{"compound": "magnesium tin tantalum sulfide (MgSnTaS6)", "space_group": "P312", "method": "r²SCAN", "density ρ [g cm⁻³]": 4.32, "decomposition energy (negative if stable) [meV atom⁻¹]": 190, "cohesive energy of the solid [eV per atom]": 4.17, "Fermi-level density of states [per eV per atom]": 0.72}
{"compound": "scandium telluride (ScTe5)", "space_group": "P-1", "method": "r²SCAN", "average volume per atom [Å3/atom]": 35.2}
{"compound": "Na8OI3Br3", "space_group": "R-3m", "method": "HSE06", "calculated E_g [eV]": 3.92}
{"compound": "double perovskite BaNdMn2O6", "method": "r²SCAN+U", "Mn site magnetic moment without 4f moments [μB]": 3.11}
{"compound": "orthorhombic CaSnO3", "system": "point defect Li_Ca", "method": "HSE06", "(-1/0) defect level above the top of the valence band [eV]": 0.81, "(-1/0) defect level below the bottom of the conduction band [eV]": 3.37}
{"compound": "silver aluminum sulfide (Ag2AlS3)", "space_group": "Imm2", "method": "r²SCAN", "CIE 1976 lightness": 38, "CIELAB a*": 10, "CIELAB b* (+ yellow, − blue)": -9, "chroma C*": 13}
{"compound": "LaRhBiO6", "space_group": "P312", "method": "PBEsol+DMFT", "calculated E_g [eV]": 0.00}
{"compound": "C6H9N3S3", "space_group": "P63/m", "method": "r²SCAN+rVV10", "ΔE_f [eV per atom]": -0.05}
{"compound": "Rb2IrBr5Cl", "space_group": "I4mm", "method": "HSE06", "calculated smallest direct gap [eV]": 0.98}
{"compound": "C13H15BrO3", "space_group": "P21", "method": "r²SCAN+rVV10", "m_h* (∥ b) [m₀]": 4.0, "m_h* along [101] [m₀]": 14}
{"compound": "Ag3Sn(100) [Pmmn]/MgGeP2(110) [I-42d] interface", "method": "r²SCAN+rVV10", "shortest nearest-neighbor distance across the interface [angstrom]": 2.51, "dipole potential step across the interface [eV]": -0.15}
{"compound": "cubic diamond (C)", "system": "point defect Au_C", "method": "DD-RSH-CAM", "(+1/+2) defect level above the top of the valence band [eV]": 0.82, "(+1/+2) defect level below the bottom of the conduction band [eV]": 4.76, "(0/+1) defect level above the top of the valence band [eV]": 2.29, "(0/+1) defect level below the bottom of the conduction band [eV]": 3.28, "(-1/0) defect level above the top of the valence band [eV]": 3.32, "(-1/0) defect level below the bottom of the conduction band [eV]": 2.26}
{"compound": "Pb", "space_group": "Fm-3m", "method": "revTPSS", "a-axis length [angstrom]": 4.940, "measured": "a = 4.949 Å (fcc)"}
{"compound": "Rb2LaAtO6", "space_group": "R-3m", "method": "r²SCAN", "Bader partial charge averaged over Rb sites [e]": 0.88, "Bader partial charge averaged over La sites [e]": 2.16, "Bader partial charge averaged over At sites [e]": 3.30, "Bader partial charge averaged over O sites [e]": -1.20}
{"compound": "hafnium copper tin carbide (Hf4CuSnC2)", "space_group": "P-6m2", "method": "r²SCAN", "Hf 5d partial density of states at the Fermi level per eV per Hf atom": 0.97, "Cu 3d partial density of states at the Fermi level per eV per Cu atom": 0.17, "Sn 5s partial density of states at the Fermi level per eV per Sn atom": 0.015, "Sn 5p partial density of states at the Fermi level per eV per Sn atom": 0.15, "C 2p partial density of states at the Fermi level per eV per C atom": 0.16}
{"compound": "ferroelectric orthorhombic HfO2", "system": "+0.5% [100] uniaxial strain", "method": "r²SCAN", "remark": "without LO-TO splitting", "top zone-centre optical mode [cm^-1]": 741, "measured": "unstrained HfO2 (P21/c): highest zone-centre phonon 773 cm⁻¹ (Raman scattering)"}
{"compound": "LaP(100) [Fm-3m]/Zn2SnO4(001) [Imma] [spinel (100)] interface", "method": "r²SCAN+rVV10", "work of separation per unit area [J/m2]": 1.68, "shortest nearest-neighbor distance across the interface [angstrom]": 2.27}
{"compound": "MnAl2Te4", "space_group": "I-42m", "method": "r²SCAN+rVV10", "∂P_a/∂T at constant strain at 300 K [MPa/K]": 0.80, "thermal pressure slope ∂P_th/∂T along b at 300 K [MPa/K]": 0.80, "compressive thermal stress along c per unit temperature rise in a fixed cell at 300 K [MPa/K]": 0.72}
{"compound": "intermetallic La5Co2Au2", "space_group": "P-1", "method": "r²SCAN", "per-atom electron population of the occupied Au(5d) states": 9.5, "barycentre of the filled part of the Au 5d band referenced to the Fermi energy [eV]": -5.00}
{"compound": "KNaAgPS4", "space_group": "I-4", "method": "r²SCAN", "mean K Bader volume [Å3]": 21.1, "mean Na Bader volume [Å3]": 10.4, "mean Ag Bader volume [Å3]": 23.2, "mean P Bader volume [Å3]": 10.5, "mean S Bader volume [Å3]": 31.1}
{"compound": "intermetallic TaPd2", "space_group": "Cmcm", "method": "PBEsol", "electronic density of states near the Fermi level (within about 0.4 eV) [states/eV per atom]": 0.574, "polycrystalline shear modulus in the Voigt-Reuss-Hill approximation [GPa]": 59.42, "Hill Young's modulus E_H [GPa]": 163.8, "maximum zone-centre vibrational frequency of the computational cell [cm^-1]": 218.2, "Poisson's ratio (Hill)": 0.379, "longitudinal wave speed c_L in a polycrystal [km s⁻¹]": 4.652}
{"compound": "argyrodite Cu7PS6", "space_group": "P213", "method": "HSE06", "ΔE_f [eV per atom]": -0.34}
{"compound": "Ca4BiAsO", "space_group": "I4mm", "system": "holes", "method": "HSE06 with spin–orbit coupling", "peak relaxation-time-normalized power factor at 300 K [×10¹⁰ W/(m K² s)]": 3.4, "peak relaxation-time-normalized power factor at 600 K [×10¹⁰ W/(m K² s)]": 11, "peak relaxation-time-normalized power factor at 900 K [×10¹⁰ W/(m K² s)]": 22}
{"compound": "TbCuSb2", "space_group": "P4/nmm", "method": "r²SCAN", "mean imaginary part of the interband dielectric function from 800 to 2500 nm": 17}